Simulation summary

r2SCAN predicts that WMn3B4 (Pm) has a site magnetic moment (max.) of 2.54 μ_B, a volume magnetization μ0M of 1.15 T, an abs(P(EF)) of 9 % and a min(E_non-FM) − EFM of 75 meV per magnetic atom. r2SCAN gives FeCoRh2 (Fm-3m) a D_calc of 10.09 g/cm3, an E_hull (compound itself excluded from the hull) of 23 meV atom⁻¹, an E_coh of 5.17 eV atom⁻¹ and a D(EF) of 0.70 per eV per atom. GW (G0W0 from PBE) gives rock-salt calcium selenide a theoretical minimum direct band gap of 4.643 eV. In experiments on CaSe (Fm-3m), the smallest direct gap is 4.9 eV. HSE06 gives CaCu2O2 (I41/amd) a net magnetization of 0.00 Bohr magnetons per atom.